[DFT (r2SCAN)] K2NaO(NO2) in I4cm: volume = 17 Å³ per atom
[GAM] Ga2AlAs2Bi in P3m1: volume = 28 Å³ per atom
[PET-OMat-S (machine-learned potential)] Hf3CuCo2 in P-3m1: volume = 16 Å³ per atom
[vdW-DF3-opt1] MgZnC in F-43m: volume = 12 Å³ per atom
[DFT (r2SCAN)] RbNbO3 in P4mm: volume = 16 Å³ per atom [measured: RbNbO3 (P-1): volume 17.24 Å³/atom (diffraction)]
[DFT (r2SCAN)] Sc6MgTe2 in P-62m: volume = 23 Å³ per atom
[PET-MAD-S 1.6 (machine-learned potential)] AlGa3TiO8 in Cm, at 10 GPa: volume = 10 Å³ per atom
[DFT (r2SCAN)] Co2Zn2Ge in P-3m1: volume = 14 Å³ per atom